Within r²SCAN with spin–orbit coupling, VSiO3 in C2/c is found to have a magnetic anisotropy constant of 0.031 MJ/m³ and a magnetic anisotropy energy of 0.010 meV per magnetic atom.
A (110)-cut slab of MoVTa4 (about 9 Å thick, with Nb for the outermost V) was studied in DFT-r2SCAN, where its density of states within about 0.2 eV of the Fermi level equals 1.015 states/eV per atom.
The (110) surface of β-Y2Si2O7 in C2/m (slab: large) was studied in the study of adsorption in HSE06+D4 (starting from r²SCAN's structures), where its adsorption energy of OH by HSE06+D4 equals 1.72 eV.
Within HSE06 with spin–orbit coupling, CB electrons in Dion–Jacobson Nb3Sr2RbO10 is found to have a Seebeck coefficient at 300 K (doping 1e+18 per cm³) of -431 μV/K, a Seebeck coefficient at 300 K (doping 1e+19 per cm³) of -233 μV/K and a Seebeck coefficient at 300 K (doping 1e+20 per cm³) of -57 μV/K.
Within evGW@r²SCAN, BiIn2SbS6 in Pmn2_1 (+1.5% biaxial strain in the (100) plane, other dimensions held) is found to have a theoretical smallest direct gap of 2.803 eV.
Pb2Pt3Se2 in Cmcm was studied in DFT-r2SCAN, where its theoretical band gap with spin-orbit coupling equals 0.00 eV.
Within DFT-HSE06, Ba on K's site in KBH4 in P42/nmc is found to have a transition level above valence band (+1/0) of 6.31 eV and a transition level below conduction band (+1/0) of 1.09 eV.
Ge2SeS in Pmc21 (at 300 K) was studied in r²SCAN+rVV10, where its median speed (heat carriers along the worst direction) equals 1.3 km/s and its median lifetime (heat carriers along the worst direction) equals 30 ps.
Zn4SeS3 in Pmn21 was studied in derived from AMSET without the carriers' screening of phonons (r²SCAN's bands fitted to HSE06's, with spin-orbit coupling), and from the phonons' Boltzmann equation (r²SCAN+rVV10), where its peak figure of merit with holes at 600 K for the lattice scaled from 300 K equals 0.056.
Within DFT-r2SCAN, AlGaPt4Y2 in P-3m1 is found to have a states at the Fermi level per eV per atom of its element (Y 4d) of 0.58, a states at the Fermi level per eV per atom of its element (Pt 5d) of 0.17, a states at the Fermi level per eV per atom of its element (Ga 4s) of 0.047, a states at the Fermi level per eV per atom of its element (Ga 4p) of 0.61 and a states at the Fermi level per eV per atom of its element (Al 3p) of 0.63.
Within r²SCAN with spin–orbit coupling, CB electrons in montebrasite (LiAlPO5H) is found to have a highest power factor over relaxation time (300 K) of 3.0 ×10¹⁰ W/(m K² s), a highest power factor over relaxation time (600 K) of 8.3 ×10¹⁰ W/(m K² s) and a highest power factor over relaxation time (900 K) of 15 ×10¹⁰ W/(m K² s).
Within DFT-r2SCAN, Al2CuNi3Ta2 in Pn-3m is found to have a shear modulus of 65 GPa and a Young's modulus of 177 GPa.
ZnAgSr3 in P2_1/m was studied in DFT-r2SCAN, where its bulk modulus equals 22 GPa.
tilasite (MgCaAsO4F) (at 4 GPa) was studied in PET-MAD-S 1.6 (machine-learned potential), where its volume equals 11.7 Å³/atom. Experimentally, MgCaAsO4F (C2/c) at ambient pressure has a volume of 12.11 Å³/atom (diffraction).
cubic AgI(100) covered by cubic NaI(100) was studied in r²SCAN+rVV10 with HSE06 band edges, where its valence offset (film less substrate) equals -1.13 eV and its conduction offset (film less substrate) equals 1.06 eV.
MgZr4Co2In4 in P2/m was studied in DFT-r2SCAN, where its states at the Fermi level per eV per atom of its element (Zr 4d) equals 0.74, its states at the Fermi level per eV per atom of its element (Co 3d) equals 0.39, its states at the Fermi level per eV per atom of its element (In 5s) equals 0.026 and its states at the Fermi level per eV per atom of its element (In 5p) equals 0.28.